Calculated properties

DFT (r2SCAN) run on LiCuVO₄ (lithium copper vanadate) [Imma] finished: average volume per atom = 10 Å³/atom; vs measured: volume 10.26 Å³/atom (diffraction)
r²SCAN+rVV10 run on NaC3H2O3N3·H2O [P-1] finished: elastic constant C45 = 1.0 GPa, elastic constant C46 = -8.4 GPa, elastic constant C56 = 0.3 GPa
DFT (r2SCAN) run on AuTi₄GeC₂ [P6̄m2] finished: DOS at EF = 0.59 per eV per atom
DFT (r2SCAN) run on Ag₃Mg₂Ba [Cmcm] finished: average volume per atom = 25 Å³/atom